Reported measurements

composition	cell volume (lab-measured) [Å³]
Li3Au (Fm-3m, Z = 4, diffraction)	250.3
C7H10AgN3O3 (P-1, Z = 2, 298 K, diffraction)	454.8
SrBi2O6 (P-31m, Z = 1, diffraction)	142
BaZnCO3F2 (P63/m, Z = 2, diffraction)	200.9
NiS2 (pyrite, Pa-3, 12 atoms per cell, single crystal, powder x-ray diffraction)	184.2
Lu2O3 (cubic bixbyite, Ia-3, 80 atoms per cell, 300 K, powder XRD)	1118
CdO (Fm-3m, 8 atoms per cell, 298 K)	103.5
SiP2 (Pbam, Z = 8)	484.2
CuH6C6N2O4 (C2/c, Z = 4, 295 K, diffraction)	760.8
ZrH6O3F4 (P-1, 28 atoms per cell, diffraction)	262.2
KMgH3 (perovskite, Pm-3m, Z = 1)	64.48
Cu2Se (berzelianite, C1, Fm-3m, 12 atoms per cell)	191
As2S3 (P-1, 20 atoms per cell, diffraction)	488.4
HoPO4 (I41/amd, Z = 4, diffraction)	284.6
BaYb2CoO5 (Pnma, 36 atoms per cell, single crystal, single-crystal X-ray diffraction)	481.4
CdYb2Se4 (spinel, Fd-3m, 56 atoms per cell)	1533